tetragonal Cd3SeTe2 (100) (space group I-4m2), 9.0 Å slab; PBEsol; surface electron affinity χ 4.06 eV
hcp Lu; PBEsol; calculated density 10.53 g/cm^3; average distance from each atom to its closest neighbor 3.338 Å; a-axis lattice constant 3.449 Å; unit-cell parameter c 5.358 Å; average Lu-site bond length (12 nearest neighbors) 3.393 Å [experimental value: density = 9.85 g/cm³ (hcp, 293 K), a = 3.505, c = 5.553 Å (hexagonal)]
orthorhombic HLiS (space group Ama2), applied [001]–[010] shear of +6.75%; r²SCAN; lowest optical phonon frequency at Γ (imaginary shown as negative) 79.28 cm⁻¹; orientationally averaged electronic relative permittivity ε_r,∞ 2.987; long-wavelength refractive index n_∞ averaged over polarisation directions 1.728
wurtzite OZn, biaxially strained by +2% in the (0001) plane; MACE-MPA-0 (machine-learned potential); cell volume per atom 12.7 Å^3/atom [experimental value: unstrained OZn (P63mc): volume = 11.90 Å³/atom (293 K, diffraction)]
tetragonal BeH2 (space group I-4m2); r²SCAN; magnetic moment 0.00 μB per atom
orthorhombic ordered ZrTa0.5Nb0.5B2 (space group Pmm2); r²SCAN; calculated density 8.37 g/cm^3; energy relative to competing phases 49 meV/atom; E_coh 7.10 eV atom⁻¹; D(E_F) 0.33 per eV per atom
tetragonal B2NP (space group I-42d); GFN1-xTB (tight binding); transverse elastic wave velocity in the polycrystal 8.025 km/s; Debye temperature (elastic) 1280 K
monoclinic Mo2O6Ta (space group Pc); r²SCAN+U; calculated density 7.29 g/cm^3